Hf2ZrPd4Sb4 [I-42m] by HSE06 → calculated electronic band gap 0.94 eV
Ba(OH)Br·2H2O [P4/nmm] by r²SCAN and r²SCAN+rVV10 → highest LO frequency of the IR-active modes 3839 cm-1
cubic ZrRu (100) on monoclinic HfO2 (11-1) by r²SCAN+rVV10 (remark: this method failed a lab check: work of separation) → W_sep 2.27 J/m2
Sc4CSe2S [P2/m] by r²SCAN → formation energy -1.71 eV per atom
BeMg4Se3Te2 [Imm2] by HSE06 → calculated lowest direct bandgap 2.812 eV
Ga2TeSe [P3m1] by HSE06+D3 → calculated lowest direct bandgap 1.323 eV, polycrystalline shear modulus in the Voigt-Reuss-Hill approximation 15.01 GPa, modulus of elasticity (Hill average) 37.06 GPa, C11 86.21 GPa, C12 20.38 GPa, C13 6.61 GPa [expt.: GaTe0.5Se0.5 (alloy, monoclinic, C2/m): band gap 1.8 eV (nanostructure, photoluminescence)]
In6IrO12 [R-3], (21-31) surface by r²SCAN → surface energy γ 1.03 J/m2
Na3Ba2UO6 [C2/m] by r²SCAN+U → electron density-of-states effective mass 2.5 m₀, conduction-band effective DOS at 300 K 9.8e+19 cm⁻³, energy of the next same-spin conduction band above the lowest conduction band 0.33 eV, opposite-spin CB edge relative to the overall CB minimum 0.17 eV, valence-band density-of-states effective mass 19 m₀, hole effective density of states (Nv) at 300 K 2e+21 cm⁻³
TiCuSn4 [P4/mcc] by r²SCAN → average QTAIM charge of Ti 0.93 e, average QTAIM charge of Cu -0.18 e, average QTAIM charge of Sn -0.19 e
ZnHfN2 [P3m1] by r²SCAN → r2SCAN electronic dielectric constant 7.46
NiSi on CdZnTe2 (001) by r²SCAN → areal energy density of the interface 1.33 J/m2
AgMg2GaTe4 [I-42m] by r²SCAN → κph,a (300 K, r2SCAN BTE) 2.75 W/(m K), phonon thermal conductivity along b at 300 K from r²SCAN Boltzmann transport calculations 2.75 W/(m K), κph ∥ c (300 K, BTE, r2SCAN) 2.73 W/(m K), cutoff MFP giving half of the total lattice thermal conductivity at 300 K by the BTE with the r2SCAN meta-GGA 102.9 nm, average lattice thermal conductivity κL at 300 K without isotope scattering (Boltzmann transport equation, r2SCAN) 2.78 W/(m K), four-phonon scattering rate of heat-carrying phonons normalized to their total rate at 300 K (Boltzmann equation, r2SCAN functional) 22.0 %
RbLi2P [Pmmn] by r²SCAN shifted to the HSE06 gap → calculated absorption onset relative to the band gap 0.51 eV, absorption threshold for vertical transitions at α = 10 μm⁻¹ 2.65 eV, direct optical absorption coefficient α at λ = 589 nm 1.8 per μm, ideal PCE at 0.5 μm absorber thickness (direct transitions only) 18.9 %
TbS2 [P4/nmm] by r²SCAN → V/N 19.9 Å^3/atom
Cs2UAs2O9 [Pmmn] by r²SCAN shifted to the HSE06 gap → absorption threshold for vertical transitions at α = 1 μm⁻¹ 4.97 eV, calculated absorption onset relative to the band gap 0.28 eV, absorption threshold for vertical transitions at α = 10 μm⁻¹ 5.77 eV, direct optical absorption coefficient α at λ = 589 nm 0.00 per μm, ideal PCE at 0.5 μm absorber thickness (direct transitions only) 0.0 %
Ca2ScGaS5 [Cmc21] by r²SCAN (remark: without LO-TO splitting) → highest Γ-point phonon frequency 422 cm-1
AgAlTeSe [Cc] by GW (G0W0 from r²SCAN) → calculated electronic band gap 2.40 eV
C4H4GaI3N2 [P-1], -0.8% biaxial strain in the (001) plane by r²SCAN+D3(BJ) → a-axis lattice constant 7.139 angstrom, unit cell dimension b 9.290 angstrom, c-axis length 9.478 angstrom, calculated density 3.256 g/cm^3, mean nearest-neighbour (NN) spacing 1.495 angstrom, shortest H–neighbor distance in the first coordination shell 1.082 angstrom [expt.: C4H4GaI3N2 (P-1): a = 7.149, b = 9.399, c = 9.517 Å (single crystal, 123 K, single-crystal X-ray diffraction, on the paper's own axes)]
K2NiF4-type Ca2SiO4 [I4/mmm], (100) plane strained biaxially by +2%, remaining dimensions unchanged by PBE0 → calculated electronic band gap 6.86 eV
ScMoAl [Imma] by r²SCAN → 44 component of the elastic stiffness tensor in Voigt notation 89.5 GPa, 55 component of the elastic stiffness tensor in Voigt notation 74.8 GPa, 66 component of the elastic stiffness tensor in Voigt notation 55.5 GPa
Rh5AgIn4 [P4/mmm], (101) surface, 9.4-Å-thick slab by HSE06 → work function Φ 3.84 eV
La3Mg3Pd2Pt [P-62m] by r²SCAN → ħω_p 3.16 eV, rms band velocity at the Fermi level 3.37 ×10⁵ m/s, ρλ 18.2 ×10⁻¹⁶ Ω m², lowest Drude plasma frequency 2.76 eV, maximum plasma frequency 3.84 eV, electrical resistivity times electron mean free path (ρ·λ) for transport along the best axis 12.4 ×10⁻¹⁶ Ω m²
Ti2Nb2SeS [Imma] by HSE06+D3(BJ) → formation energy -1.01 eV per atom
CaTi3O7 [Pnma] by r²SCAN → V/N 13.3 Å^3/atom